B2 RuAl (Pm-3m)
functional: DFT-PBEsol
mean linear expansion coefficient α at room temperature: 7.833 ppm/K
mode-averaged Grüneisen parameter at room temperature: 1.823
isobaric heat capacity at room temperature: 45.86 J/(mol K)
entropy at 298.15 K: 50.82 J/(mol K)

Nb4Fe4Sb3As (P-43m)
functional: DFT-PBEsol
mean linear expansion coefficient α at room temperature: 6.586 ppm/K
mode-averaged Grüneisen parameter at room temperature: 1.630
isobaric heat capacity at room temperature: 275.6 J/(mol K)
entropy at 298.15 K: 326.5 J/(mol K)
extraordinary minus ordinary refractive index: 0.000

L12 Ti3Al (Pm-3m)
functional: PET-OMAD-S (machine-learned potential)
mean linear expansion coefficient α at room temperature: 9.787 ppm/K
mode-averaged Grüneisen parameter at room temperature: 1.287
isobaric heat capacity at room temperature: 92.80 J/(mol K)
entropy at 298.15 K: 113.16 J/(mol K)
expt.: Ti3Al (P63/mmc): linear thermal expansion coefficient = 12 10⁻⁶/K (296 to 1273 K)

Mg₄Ag₄Bi₃Sb (#215)
functional: PET-OMAD-S (machine-learned potential)
mean linear expansion coefficient α at room temperature: 19.21 ppm/K
mode-averaged Grüneisen parameter at room temperature: 1.915
isobaric heat capacity at room temperature: 300.0 J/(mol K)
entropy at 298.15 K: 520.8 J/(mol K)

TiN
functional: DFT-PBEsol
mean linear expansion coefficient α at room temperature: 6.750 ppm/K
mode-averaged Grüneisen parameter at room temperature: 1.845
isobaric heat capacity at room temperature: 37.42 J/(mol K)
entropy at 298.15 K: 29.96 J/(mol K)
expt.: linear thermal expansion coefficient = 9.3 10⁻⁶/K (cubic), heat capacity = 36.2 J/(mol K), standard entropy = 7.24 cal/(mol K) (NaCl type, 298 K)

SnSi₃C₄ (#215)
functional: PET-OMAD-S (machine-learned potential)
mean linear expansion coefficient α at room temperature: 2.554 ppm/K
mode-averaged Grüneisen parameter at room temperature: 0.680
isobaric heat capacity at room temperature: 120.80 J/(mol K)
entropy at 298.15 K: 91.68 J/(mol K)

ScCo2Si2 (I4/mmm)
functional: DFT-PBEsol
mean linear expansion coefficient α at room temperature: 7.864 ppm/K
mode-averaged Grüneisen parameter at room temperature: 1.502
isobaric heat capacity at room temperature: 108.70 J/(mol K)
entropy at 298.15 K: 109.60 J/(mol K)

rocksalt RbF (#225)
functional: PET-OMAD-S (machine-learned potential)
mean linear expansion coefficient α at room temperature: 37.05 ppm/K
mode-averaged Grüneisen parameter at room temperature: 1.762
isobaric heat capacity at room temperature: 50.90 J/(mol K)
entropy at 298.15 K: 81.06 J/(mol K)
expt.: linear thermal expansion coefficient = 27 10⁻⁶/K (rock-salt), Grüneisen parameter = 1.427 (rock salt, 300 K, pulse ultrasonic), heat capacity = 50.2 J/(mol K) (283 K), standard entropy = 74 J/(mol K) (298 K)

B2 CoAl, at 9 GPa
functional: PET-OMAD-S (machine-learned potential)
mean linear expansion coefficient α at room temperature: 8.182 ppm/K
mode-averaged Grüneisen parameter at room temperature: 1.671
isobaric heat capacity at room temperature: 42.34 J/(mol K)
entropy at 298.15 K: 38.74 J/(mol K)
expt.: CoAl (cubic, Pm-3m) at ambient pressure: standard entropy = 54.4 J/(mol K) (298 K)

BeTe (#216)
functional: DFT-PBEsol
mean linear expansion coefficient α at room temperature: 7.357 ppm/K
mode-averaged Grüneisen parameter at room temperature: 0.863
isobaric heat capacity at room temperature: 41.30 J/(mol K)
entropy at 298.15 K: 52.70 J/(mol K)
expt.: linear thermal expansion coefficient = 7.66 10⁻⁶/K (300 K, handbook value)

Ga₂SbP (#115)
functional: PET-OMAD-S (machine-learned potential)
mean linear expansion coefficient α at room temperature: 5.811 ppm/K
mode-averaged Grüneisen parameter at room temperature: 0.670
isobaric heat capacity at room temperature: 92.40 J/(mol K)
entropy at 298.15 K: 131.52 J/(mol K)

AlB2-type TaB₂ (#191)
functional: PET-OMAD-S (machine-learned potential)
mean linear expansion coefficient α at room temperature: 8.201 ppm/K
mode-averaged Grüneisen parameter at room temperature: 2.133
isobaric heat capacity at room temperature: 51.03 J/(mol K)
entropy at 298.15 K: 48.69 J/(mol K)
expt.: linear thermal expansion coefficient = 8.4 10⁻⁶/K (293 to 1923 K), heat capacity = 48.12 J/(mol K) (AlB2 type), standard entropy = 44.4 J/(mol K) (298 K)

rock-salt CaSe (Fm-3m)
functional: DFT (LDA)
mean linear expansion coefficient α at room temperature: 13.60 ppm/K
mode-averaged Grüneisen parameter at room temperature: 1.450
isobaric heat capacity at room temperature: 48.18 J/(mol K)
entropy at 298.15 K: 67.64 J/(mol K)
expt.: heat capacity = 11.5 cal/(mol K) (298.15 K), standard entropy = 67 J/(mol K) (B1, 298.15 K)

CsCl-type RhAl
functional: DFT (LDA)
mean linear expansion coefficient α at room temperature: 8.329 ppm/K
mode-averaged Grüneisen parameter at room temperature: 1.965
isobaric heat capacity at room temperature: 45.22 J/(mol K)
entropy at 298.15 K: 49.40 J/(mol K)

rocksalt RbH
functional: PET-OMAD-S (machine-learned potential)
remark: doubtful
mean linear expansion coefficient α at room temperature: 31.77 ppm/K
mode-averaged Grüneisen parameter at room temperature: 1.067
isobaric heat capacity at room temperature: 39.96 J/(mol K)
entropy at 298.15 K: 64.96 J/(mol K)

cubic BAs (#216)
functional: DFT-PBEsol
mean linear expansion coefficient α at room temperature: 3.923 ppm/K
mode-averaged Grüneisen parameter at room temperature: 0.797
isobaric heat capacity at room temperature: 34.36 J/(mol K)
entropy at 298.15 K: 31.66 J/(mol K)
expt.: linear thermal expansion coefficient = 4.2 10⁻⁶/K (zinc blende, 300 to 773 K, powder XRD), Grüneisen parameter = 0.82 (295 K, from measured expansion), heat capacity = 31.4 J/(mol K) (zincblende, 300 K), standard entropy = 31.5 J/(mol K) (298 K)

Rh
functional: PET-OMAD-S (machine-learned potential)
mean linear expansion coefficient α at room temperature: 8.266 ppm/K
mode-averaged Grüneisen parameter at room temperature: 2.366
isobaric heat capacity at room temperature: 23.80 J/(mol K)
entropy at 298.15 K: 29.80 J/(mol K)
expt.: linear thermal expansion coefficient = 8.4 10⁻⁶/K (293 K, selected literature value), Grüneisen parameter = 2.23, heat capacity = 24.7 J/(mol K) (fcc, 298 K), standard entropy = 31.54 J/(mol K) (fcc, 298.15 K)

rocksalt CaS
functional: DFT-PBE
mean linear expansion coefficient α at room temperature: 14.30 ppm/K
mode-averaged Grüneisen parameter at room temperature: 1.496
isobaric heat capacity at room temperature: 47.12 J/(mol K)
entropy at 298.15 K: 57.28 J/(mol K)
expt.: linear thermal expansion coefficient = 17 10⁻⁶/K (rock salt, 298 K), heat capacity = 47.4 J/(mol K) (single crystal, 298 K), standard entropy = 13.5 cal/(mol K) (crystalline solid, 298.15 K, low-temperature calorimetry)

Hf3TiC4 (Pm-3m)
functional: DFT-PBEsol
mean linear expansion coefficient α at room temperature: 5.772 ppm/K
mode-averaged Grüneisen parameter at room temperature: 1.669
isobaric heat capacity at room temperature: 150.16 J/(mol K)
entropy at 298.15 K: 144.24 J/(mol K)

rock-salt LaTe (Fm-3m)
functional: PET-OMAD-S (machine-learned potential)
mean linear expansion coefficient α at room temperature: 6.979 ppm/K
mode-averaged Grüneisen parameter at room temperature: 1.315
isobaric heat capacity at room temperature: 49.36 J/(mol K)
entropy at 298.15 K: 97.24 J/(mol K)
expt.: linear thermal expansion coefficient = 18 10⁻⁶/K (293 to 573 K, X-ray)

CsCl-type TiRu
functional: DFT-PBEsol
mean linear expansion coefficient α at room temperature: 6.347 ppm/K
mode-averaged Grüneisen parameter at room temperature: 1.660
isobaric heat capacity at room temperature: 46.18 J/(mol K)
entropy at 298.15 K: 52.14 J/(mol K)

Ta (#229), at 4 GPa
functional: PET-OMAD-S (machine-learned potential)
mean linear expansion coefficient α at room temperature: 7.383 ppm/K
mode-averaged Grüneisen parameter at room temperature: 1.815
isobaric heat capacity at room temperature: 24.57 J/(mol K)
entropy at 298.15 K: 42.16 J/(mol K)
expt.: Ta (Im-3m) at ambient pressure: Grüneisen parameter = 1.75 (293 K, from expansion), standard entropy = 41.5 J/(mol K) (298 K); Ta (bcc, Im-3m) at ambient pressure: linear thermal expansion coefficient = 6.55 10⁻⁶/K (273 to 373 K), heat capacity = 25.3 J/(mol K) (298 K)

fcc Ca (Fm-3m)
functional: DFT-PBEsol
mean linear expansion coefficient α at room temperature: 20.03 ppm/K
mode-averaged Grüneisen parameter at room temperature: 1.051
isobaric heat capacity at room temperature: 25.60 J/(mol K)
entropy at 298.15 K: 42.19 J/(mol K)
expt.: linear thermal expansion coefficient = 22 10⁻⁶/K (α (A1), 273 to 373 K), Grüneisen parameter = 1.1, heat capacity = 25 J/(mol K) (fcc, 298 K), standard entropy = 41.59 J/(mol K) (single crystal, 298 K)

CsCl-type BeNi
functional: PET-OMAD-S (machine-learned potential)
mean linear expansion coefficient α at room temperature: 10.73 ppm/K
mode-averaged Grüneisen parameter at room temperature: 1.523
isobaric heat capacity at room temperature: 39.70 J/(mol K)
entropy at 298.15 K: 36.48 J/(mol K)

CsCl-type CsI (Pm-3m)
functional: PET-OMAD-S (machine-learned potential)
mean linear expansion coefficient α at room temperature: 44.20 ppm/K
mode-averaged Grüneisen parameter at room temperature: 1.779
isobaric heat capacity at room temperature: 53.14 J/(mol K)
entropy at 298.15 K: 123.00 J/(mol K)
expt.: linear thermal expansion coefficient = 50 10⁻⁶/K (298 to 323 K), Grüneisen parameter = 2.01 (CsCl structure, high-temperature limit), heat capacity = 52.8 J/(mol K) (298 K), standard entropy = 123.05 J/(mol K) (298.15 K)

delafossite CuAlO₂ (#166)
functional: DFT-PBEsol
mean linear expansion coefficient α at room temperature: 6.361 ppm/K
mode-averaged Grüneisen parameter at room temperature: 1.119
isobaric heat capacity at room temperature: 71.40 J/(mol K)
entropy at 298.15 K: 65.64 J/(mol K)
expt.: linear thermal expansion coefficient = 4.1 10⁻⁶/K (delafossite, along c), standard entropy = 16 cal/(mol K) (298 K)

B2 MgAg (Pm-3m)
functional: PET-OMAD-S (machine-learned potential)
mean linear expansion coefficient α at room temperature: 23.10 ppm/K
mode-averaged Grüneisen parameter at room temperature: 2.090
isobaric heat capacity at room temperature: 49.32 J/(mol K)
entropy at 298.15 K: 75.24 J/(mol K)
expt.: linear thermal expansion coefficient = 21 10⁻⁶/K (293 K), heat capacity = 48.8 J/(mol K) (290 to 373 K, mean over 17-100 C)

zincblende SnC
functional: PET-OMAD-S (machine-learned potential)
mean linear expansion coefficient α at room temperature: 4.346 ppm/K
mode-averaged Grüneisen parameter at room temperature: 0.867
isobaric heat capacity at room temperature: 37.20 J/(mol K)
entropy at 298.15 K: 41.04 J/(mol K)

CaMgGe (#216)
functional: PET-OMAD-S (machine-learned potential)
mean linear expansion coefficient α at room temperature: 15.02 ppm/K
mode-averaged Grüneisen parameter at room temperature: 1.269
isobaric heat capacity at room temperature: 71.76 J/(mol K)
entropy at 298.15 K: 98.31 J/(mol K)

NaH (#225)
functional: DFT-PBEsol
remark: doubtful
mean linear expansion coefficient α at room temperature: 34.92 ppm/K
mode-averaged Grüneisen parameter at room temperature: 1.222
isobaric heat capacity at room temperature: 35.60 J/(mol K)
entropy at 298.15 K: 38.08 J/(mol K)
expt.: linear thermal expansion coefficient = 64 10⁻⁶/K (300 to 673 K), heat capacity = 36.4 J/(mol K) (298.15 K, evaluated compilation), standard entropy = 40 J/(mol K) (298.15 K, evaluated compilation)

Al
functional: DFT-PBEsol
mean linear expansion coefficient α at room temperature: 19.05 ppm/K
mode-averaged Grüneisen parameter at room temperature: 2.009
isobaric heat capacity at room temperature: 23.77 J/(mol K)
entropy at 298.15 K: 26.80 J/(mol K)
expt.: linear thermal expansion coefficient = 23.5 10⁻⁶/K (fcc, 273 to 373 K), Grüneisen parameter = 2.1 (from cV/beta extrapolated to 0 K), heat capacity = 24.8 J/(mol K) (fcc), standard entropy = 28.33 J/(mol K) (298.15 K)

Li (#225)
functional: PET-OMAD-S (machine-learned potential)
mean linear expansion coefficient α at room temperature: 36.55 ppm/K
mode-averaged Grüneisen parameter at room temperature: 0.793
isobaric heat capacity at room temperature: 23.19 J/(mol K)
entropy at 298.15 K: 26.43 J/(mol K)
expt.: Li (Im-3m): linear thermal expansion coefficient = 46 10⁻⁶/K (293 K, recommended value), Grüneisen parameter = 0.9 (298 K), standard entropy = 29 J/(mol K) (298 K); Li (bcc, Im-3m): heat capacity = 24.8 J/(mol K) (298 K)